## ordered LiSe<sub>0.75</sub>S<sub>0.25</sub> (P3m1, no. 156)
HSE06 results
calculated lowest direct bandgap: 1.326 eV

## monoclinic YBiCu₂Te₄ (P2/m, monoclinic)
SCAN0 results
calculated lowest direct bandgap: 2.601 eV
optical transition energy (median): 4.473 eV

## Zn<sub>2</sub>GeTe<sub>4</sub> (I-42m, no. 121), +1.5% uniaxial strain along [100]
WC results
calculated lowest direct bandgap: 0.690 eV

## PbTe (P6<sub>3</sub>/mmc, no. 194), +1.6% uniaxial strain along [11-20]
HSE06 results
calculated lowest direct bandgap: 0.470 eV
strain energy per atom: 1.041 meV atom⁻¹
uniaxial stress (tension positive): 0.599 GPa
measured: unstrained PbTe (rocksalt, Fm-3m): smallest direct gap 0.32 eV (300 K, direct)

## Ba<sub>3</sub>Sc<sub>2</sub>Cu<sub>2</sub>O<sub>5</sub>S<sub>2</sub> (I4/mmm, no. 139), -2.25% uniaxial strain along [001]
evGW@r2SCAN results
calculated lowest direct bandgap: 3.175 eV
measured: unstrained Ba3Sc2Cu2O5S2 (I4/mmm): band gap 3.27 eV (powder, diffuse reflectance)

## Ta<sub>2</sub>O<sub>5</sub> (C2/m, no. 12), -1% biaxial strain in the (100) plane
rVV10 results
calculated lowest direct bandgap: 3.446 eV
measured: unstrained Ta2O5 (Amm2): band gap 4.0 eV (powder, diffuse reflectance)

## trigonal Fr₂ThI₆ (P-3m1, trigonal)
HISS results
calculated lowest direct bandgap: 4.390 eV

## ordered Ga<sub>0.75</sub>Al<sub>0.25</sub>Se<sub>0.625</sub>S<sub>0.375</sub> (P3m1, no. 156)
CAM-B3LYP results
calculated lowest direct bandgap: 4.965 eV

## ordered ZnSn<sub>0.5</sub>Ge<sub>0.5</sub>As<sub>2</sub> (I-4, no. 82), (100) facet, 5.7 Å film
HSEsol results
calculated lowest direct bandgap: 0.465 eV

## Cs<sub>2</sub>TlGaCl<sub>6</sub> (Fm-3m, no. 225)
GW (G0W0 from r2SCAN) results
calculated lowest direct bandgap: 5.423 eV

## ordered W<sub>0.25</sub>Mo<sub>0.75</sub>S<sub>1.5</sub>Se<sub>0.5</sub> (Imm2, no. 44)
r2SCAN+D3(BJ) results
calculated lowest direct bandgap: 1.187 eV

## cubic CdF<sub>2</sub>, -2.25% uniaxial strain along [111]
GW (G0W0 from HSE06) results
calculated lowest direct bandgap: 7.164 eV
measured: unstrained CdF2 (Fm-3m): smallest direct gap 8.4 eV